Computed values

- LaI₃ (space group Cmcm, No. 63): r2SCAN+rVV10 shifted to the HSE06 gap refractive index at long wavelengths 2.28, electronic permittivity 5.19, refractive index at 589 nm 2.41, birefringence at long wavelengths 0.106, birefringence at 589 nm 0.131, Abbe number 13
- BaTeF (space group C2/m, No. 12): r2SCAN+rVV10 shifted to the HSE06 gap refractive index at long wavelengths 2.18, electronic permittivity 4.77, refractive index at 589 nm 2.31, birefringence at long wavelengths 0.302, birefringence at 589 nm 0.353, onset of direct absorption at 1 per μm 2.56 eV
- NiLaP (space group P6₃/mmc, No. 194), (101̄4) facet, outermost layer NiP, subsurface 2 La: r²SCAN tensile surface stress averaged over directions 0.8 N/m
- TiSc₅N₆ (space group C2/m, No. 12): r²SCAN volume 11.0 Å³ per atom
- Nd₄Si₂O₇Te₂Se (space group I4₁/amd, No. 141), (101) facet: r²SCAN (remark: 4f levels left out) surface ionization energy 5.51 eV
- SnAu₆Ca (space group P1̄, No. 2): r²SCAN field gradient Vzz (Ca) 1.36 ×10²¹ V/m², field gradient's asymmetry (Ca) 0.87, quadrupole coupling size (Ca) 1.34 MHz, highest NQR line (Ca) 0.265 MHz, field gradient Vzz (Sn) 14.8 ×10²¹ V/m², field gradient's asymmetry (Sn) 0.91
- Cu₂Cr₄CN (space group Pmm2, No. 25), uniaxial [001] strain of -1.5%: GGA-PBEsol density of states within about 0.2 eV of the Fermi level 0.715 states/eV per atom, largest spin moment on one atom 0.612 μB, energy relative to the unstrained cell 2.814 meV/atom, uniaxial stress, positive in tension -6.103 GPa
- C₁₃H₁₃OP (space group Pc, No. 7): r2SCAN+rVV10 shear modulus 4.9 GPa, Young's modulus 13.0 GPa, Poisson ratio 0.33, density 1.37 g/cm³, hydrostatic bulk modulus 12.1 GPa, universal anisotropy index 2.2
- GaHo₃S₆ (space group Cmc2₁, No. 36): r²SCAN isochoric specific heat at 298 K 0.301 J/(g K)
- MgMoO₄·H₂O (space group P1̄, No. 2), magnesium self-interstitial (Mgᵢ): r2SCAN with HSE06 band edges (remark: further charges may be stable) unpaired electrons (charge +2) 0.00, unpaired electrons (charge +1) 1, unpaired electrons (charge 0) 2
- GeH₃Cl (space group Cmc2₁, No. 36), pressure: 4 GPa: GLLB-SC (remark: doubtful) hole mass (harmonic mean over directions) 1.096 m_e
- Cu₂BaO₄ (space group Fmmm, No. 69): r2SCAN+U shear modulus 24 GPa, Young's modulus 65 GPa
- Zn₃P₂S₈ (space group P4̄n2, No. 118), copper at the zinc position (Cu(Zn)), 2a (0, 0, 0), allowed μi giving the lowest defect ΔHf: r2SCAN with HSE06 band edges (remark: further charges may be stable) formation energy with Fermi level in mid gap -0.30 eV
- Pt2NiGa (space group I4/mmm): GGA-PBEsol net moment 0.10 μB per atom
- K₈(H₆TeO₆)(P₈O₂₄)·2H₂O (space group P1̄, No. 2): r²SCAN energy of formation -1.99 eV per atom
- Ni6SnSi (space group P4/mmm): r²SCAN colour CIELAB (L*) 86, colour CIELAB (a*) -1, colour CIELAB (b*) 10, colour CIELAB (C*) 10
- ferroelectric Sn₂P₂S₆, P–S antisite pair, charge: 0: r²SCAN energy to exchange two nearby atoms 3.42 eV
- BaY2CuO5 (space group Pnma): DFT-LDA static permittivity 21.0 [experiment: static permittivity = 9.4 (ceramic, at 12 GHz)]
- tetragonal WSi2 (space group I4/mmm): r²SCAN volume 13.4 Å³ per atom [experiment: volume = 13.48 Å³/atom (diffraction)]
- Pt₂MoV (space group Cmmm, No. 65): r2SCAN+SOC magnetic anisotropy constant 0.99 MJ/m³, magnetic anisotropy energy 0.36 meV per magnetic atom
- Ni₃Rb₂S₄ (space group Fmmm, No. 69): r²SCAN electron density of states mass 2.8 m_e, effective density of conduction states at 300 K 1.2e+20 per cm³, distance to the next conduction band 0.29 eV, hole mass 2.7 m_e, hole density of states mass 6.3 m_e, effective density of valence states at 300 K 3.9e+20 per cm³
- gamma-MnO₂ (space group C2/m, No. 12), 600 K: r2SCAN+U lattice thermal conductivity within one 100 nm grain (a) 11 W/(m K), lattice thermal conductivity within one 100 nm grain (b) 28 W/(m K), lattice thermal conductivity within one 100 nm grain (c) 8.9 W/(m K)
- VRb₂Cl₅F (space group I4mm, No. 107): HSE calculated band gap 2.73 eV
- ZnCdGeS₄ (space group I4̄, No. 82): vdW-DF-cx hole mass (harmonic mean over directions) 0.402 m_e
- cubic antiperovskite Ba₃AsN: r2SCAN+rVV10 shear modulus 30.0 GPa, Young's modulus 73.4 GPa, Poisson ratio 0.22, density 5.33 g/cm³, hydrostatic bulk modulus 44.4 GPa, universal anisotropy index 0.26
- tetragonal W₅Si₃(100) on HfO₂(001) [Pbca]: r2SCAN+rVV10 (remark: this method failed a lab check: work of separation) work of separation 1.59 J/m²
- AlGaIrRu (space group F4̄3m, No. 216): r²SCAN colour CIELAB (L*) 66, colour CIELAB (a*) -4, colour CIELAB (b*) -5, colour CIELAB (C*) 7
- Ac₂LiSbS₆ (space group P2₁/c, No. 14), 121Sb nuclear gamma resonance (NGR) spectrum: r²SCAN isomer shift against InSb (Sb) 2.89 mm/s, quadrupole coupling (Sb) -2.34 mm/s, field gradient Vzz (Sb) 5.33 ×10²¹ V/m², field gradient's asymmetry (Sb) 0.13
- LaBaON (space group Pca2₁, No. 29), 600 K: r²SCAN lattice thermal conductivity within one 100 nm grain (a) 2.0 W/(m K), lattice thermal conductivity within one 100 nm grain (b) 1.5 W/(m K), lattice thermal conductivity within one 100 nm grain (c) 3.6 W/(m K)
- AgPd₆Zr (space group P4/mmm, No. 123): r²SCAN reflectance (450 nm) 61 %, reflectance (550 nm) 58 %, reflectance (633 nm) 55 %, reflectance (650 nm) 54 %
- TiYO₃ (space group Cc, No. 9): r2SCAN+U volume 12.8 Å³ per atom [experiment: TiYO3 (Pnma): volume = 11.55 Å³/atom (293 K, diffraction)]
- Ca2NiTeO6 (space group P21/c), transition: Néel: HSE06 fit to orders, Monte Carlo Néel temperature by the fit to orders in HSE06 6 K